DFT results

Compound & Symmetry & Functional & Average volume per atom [Å³/atom] & experiment \\
\hline
Cr3Mn4C3 & P63mc & DFT-PBE & 9.1 & - \\
alpha-Ca & - & DFT (r2SCAN) & 43.1 & volume = 43.63 Å³/atom (299 K, diffraction) \\
SrSnS2 & R-3m & DFT (r2SCAN) & 26.5 & - \\
K3Sn2O3Br & P-3m1 & r²SCAN+rVV10 & 23.6 & - \\
Li3Ni4MnO8 & P1 & DFT (r2SCAN) & 8.6 & - \\
CsPF6 & R-3 & r²SCAN0 & 15.9 & - \\
B2 RuAl & - & revPBE & 13.8 & volume = 13.39 Å³/atom (diffraction) \\
RbPd2S2 & P-6m2 & HSEsol & 24.4 & - \\
SrAl2Ge2 & P-3m1 & DFT (r2SCAN) & 23.1 & - \\
NaPd2O4 & Pm & DFT-PBEsol & 13.2 & - \\
half-Heusler LiMgSb & - & DFT (r2SCAN) & 24.3 & - \\
InAs & - & DFT-PBE & 29.6 & volume = 27.79 Å³/atom (diffraction) \\